Simulation summary

We ran HSE06 on La3Ga5ZrO14 (P321) and found that its calculated band gap is 5.6 eV.
When Ru2B (P6_3/mmc) is calculated with r²SCAN, the calculated band gap is 0.0 eV.
When ScNiIn (P-62m) is calculated with r²SCAN, the calculated band gap is 0.0 eV.
In experiments on BaIn2O4 (P21/c), the band gap is 2.8 eV (monoclinic, powder, diffuse reflectance). We ran HSEsol on BaIn2O4 (P2_1/c) and found that its calculated band gap is 2.8 eV.
When CaB2C2 (I4/mcm) is calculated with WC, the calculated band gap is 0.4 eV.
We ran HSE06 on CsScSe2 (R-3m) and found that its calculated band gap is 2.2 eV.
When ScTaNbO6 (P4_2nm) is calculated with HSE06, the calculated band gap is 1.6 eV.
We ran HSE06 on KBiP2S7 (P21/c) and found that its calculated band gap is 3.2 eV.